First-principles data

tetragonal Cd₄CaTe₅ (I-4m2, no. 119); r²SCAN+rVV10; κL along a at 300 K (BTE, r2SCAN) 1.96 W/(m·K); r2SCAN lattice thermal conductivity κL in the b direction at 300 K from the phonon Boltzmann equation 1.96 W/(m·K); κL along c at 300 K (r2SCAN-BTE) 0.74 W/(m·K); r2SCAN BTE mean free path Λ50 at 50% thermal conductivity accumulation at 300 K 14.0 nm; directionally averaged lattice thermal conductivity κl at 300 K for a monoisotopic composition (Peierls–Boltzmann equation, r2SCAN) 1.56 W/(m·K); relative weight of four-phonon processes in the scattering of heat-conducting phonons at 300 K (r2SCAN Boltzmann transport) 25.2 %
tetragonal Ga₄MnZnS₈ (P-4, no. 81); r²SCAN+rVV10 (remark: without scattering by spins); κL along a at 300 K (BTE, r2SCAN) 9.95 W/(m·K); r2SCAN lattice thermal conductivity κL in the b direction at 300 K from the phonon Boltzmann equation 9.95 W/(m·K); κL along c at 300 K (r2SCAN-BTE) 13.17 W/(m·K); directionally averaged lattice thermal conductivity κl at 300 K for a monoisotopic composition (Peierls–Boltzmann equation, r2SCAN) 11.24 W/(m·K); lattice thermal conductivity along the most conductive direction at 300 K (BTE, r2SCAN) 13.17 W/(m·K)
tetragonal Al₄C₂SeS (I-4, no. 82); r²SCAN; κL along a at 300 K (BTE, r2SCAN) 32.62 W/(m·K); r2SCAN lattice thermal conductivity κL in the b direction at 300 K from the phonon Boltzmann equation 32.62 W/(m·K); κL along c at 300 K (r2SCAN-BTE) 34.97 W/(m·K); r2SCAN BTE mean free path Λ50 at 50% thermal conductivity accumulation at 300 K 160.5 nm; directionally averaged lattice thermal conductivity κl at 300 K for a monoisotopic composition (Peierls–Boltzmann equation, r2SCAN) 35.90 W/(m·K); relative weight of four-phonon processes in the scattering of heat-conducting phonons at 300 K (r2SCAN Boltzmann transport) 3.6 %
monoclinic Co₂ZnSe₄ (C2/m, no. 12); r²SCAN+rVV10 (remark: without scattering by electrons); κL along a at 300 K (BTE, r2SCAN) 2.16 W/(m·K); r2SCAN lattice thermal conductivity κL in the b direction at 300 K from the phonon Boltzmann equation 3.01 W/(m·K); κL along c at 300 K (r2SCAN-BTE) 1.03 W/(m·K); directionally averaged lattice thermal conductivity κl at 300 K for a monoisotopic composition (Peierls–Boltzmann equation, r2SCAN) 2.08 W/(m·K); lattice thermal conductivity along the most conductive direction at 300 K (BTE, r2SCAN) 3.01 W/(m·K)
orthorhombic Ga₂CaTe₄ (Cccm, no. 66); r²SCAN+rVV10; κL along a at 300 K (BTE, r2SCAN) 2.26 W/(m·K); r2SCAN lattice thermal conductivity κL in the b direction at 300 K from the phonon Boltzmann equation 1.09 W/(m·K); κL along c at 300 K (r2SCAN-BTE) 1.10 W/(m·K); r2SCAN BTE mean free path Λ50 at 50% thermal conductivity accumulation at 300 K 21.3 nm; directionally averaged lattice thermal conductivity κl at 300 K for a monoisotopic composition (Peierls–Boltzmann equation, r2SCAN) 1.50 W/(m·K); relative weight of four-phonon processes in the scattering of heat-conducting phonons at 300 K (r2SCAN Boltzmann transport) 7.9 %
trigonal Sr₃BaCs₄Sb₃AsO₁₂ (P3, no. 143); r²SCAN; κL along a at 300 K (BTE, r2SCAN) 1.36 W/(m·K); r2SCAN lattice thermal conductivity κL in the b direction at 300 K from the phonon Boltzmann equation 1.36 W/(m·K); κL along c at 300 K (r2SCAN-BTE) 0.50 W/(m·K); r2SCAN BTE mean free path Λ50 at 50% thermal conductivity accumulation at 300 K 20.3 nm; directionally averaged lattice thermal conductivity κl at 300 K for a monoisotopic composition (Peierls–Boltzmann equation, r2SCAN) 1.07 W/(m·K); lattice thermal conductivity along the most conductive direction at 300 K (BTE, r2SCAN) 1.36 W/(m·K)
chalcopyrite ZnSiAs2 (I-42d); r²SCAN; κL along a at 300 K (BTE, r2SCAN) 22.56 W/(m·K); r2SCAN lattice thermal conductivity κL in the b direction at 300 K from the phonon Boltzmann equation 22.56 W/(m·K); κL along c at 300 K (r2SCAN-BTE) 20.90 W/(m·K); r2SCAN BTE mean free path Λ50 at 50% thermal conductivity accumulation at 300 K 255.8 nm; directionally averaged lattice thermal conductivity κl at 300 K for a monoisotopic composition (Peierls–Boltzmann equation, r2SCAN) 22.89 W/(m·K); relative weight of four-phonon processes in the scattering of heat-conducting phonons at 300 K (r2SCAN Boltzmann transport) 9.5 %; vs measured: thermal conductivity = 0.14 W/(cm K) (300 K), thermal conductivity = 14 W/(m K) (300 K)
tetragonal Zn₂SiO₄ (I-42d, no. 122); r²SCAN+rVV10; κL along a at 300 K (BTE, r2SCAN) 9.70 W/(m·K); r2SCAN lattice thermal conductivity κL in the b direction at 300 K from the phonon Boltzmann equation 9.70 W/(m·K); κL along c at 300 K (r2SCAN-BTE) 10.63 W/(m·K); r2SCAN BTE mean free path Λ50 at 50% thermal conductivity accumulation at 300 K 70.8 nm; directionally averaged lattice thermal conductivity κl at 300 K for a monoisotopic composition (Peierls–Boltzmann equation, r2SCAN) 10.25 W/(m·K); relative weight of four-phonon processes in the scattering of heat-conducting phonons at 300 K (r2SCAN Boltzmann transport) 7.1 %
tetragonal Sn₂ZnCdSb₄ (I-4, no. 82); r²SCAN+rVV10 (remark: without scattering by electrons); κL along a at 300 K (BTE, r2SCAN) 7.29 W/(m·K); r2SCAN lattice thermal conductivity κL in the b direction at 300 K from the phonon Boltzmann equation 7.29 W/(m·K); κL along c at 300 K (r2SCAN-BTE) 7.00 W/(m·K); directionally averaged lattice thermal conductivity κl at 300 K for a monoisotopic composition (Peierls–Boltzmann equation, r2SCAN) 7.29 W/(m·K); lattice thermal conductivity along the most conductive direction at 300 K (BTE, r2SCAN) 7.29 W/(m·K)
monazite-type CaSeO₄ (P2₁/c, no. 14); r²SCAN; κL along a at 300 K (BTE, r2SCAN) 1.74 W/(m·K); r2SCAN lattice thermal conductivity κL in the b direction at 300 K from the phonon Boltzmann equation 1.61 W/(m·K); κL along c at 300 K (r2SCAN-BTE) 1.67 W/(m·K); r2SCAN BTE mean free path Λ50 at 50% thermal conductivity accumulation at 300 K 5.5 nm; directionally averaged lattice thermal conductivity κl at 300 K for a monoisotopic composition (Peierls–Boltzmann equation, r2SCAN) 1.65 W/(m·K); relative weight of four-phonon processes in the scattering of heat-conducting phonons at 300 K (r2SCAN Boltzmann transport) 14.8 %